| Formula | Space group | System | measured | Functional | Remark | Theoretical energy band gap [eV] |
|---|---|---|---|---|---|---|
| ordered Ca$_{3}$As$_{1.5}$P$_{0.5}$ | P2$_{1}$/c, no. 14 | - | - | HSE06 | - | 1.73 |
| Si$_{3}$C | Pmn2$_{1}$, no. 31 | -0.5% equibiaxial strain in (100) | - | AM05 | - | 0.00 |
| Ru$_{11}$TcO$_{47}$Br | P1, no. 1 | - | - | optB86b-vdW | - | 1.90 |
| K$_{4}$Au$_{4}$SnPb | C2, no. 5 | - | - | MS-PBEl | - | 0.00 |
| NiCuN | P4/nmm, no. 129 | under 12 GPa pressure | - | HISS | doubtful: it relaxed to a cell whose proportions differ from the given one's by over 8% | 0.00 |
| AlTi$_{3}$N$_{2}$ MAX phase | - | - | - | r2SCAN | - | 0.00 |
| CuZn$_{2}$GaS$_{4}$ | I-4, no. 82 | - | - | HSE06 | - | 2.46 |
| triniobium octabromide | R-3m, no. 166 | - | optical gap 0.37 eV (layer-dimerized low-temperature phase, single crystal, FTIR transmission spectroscopy) | r2SCAN0 | - | 2.17 |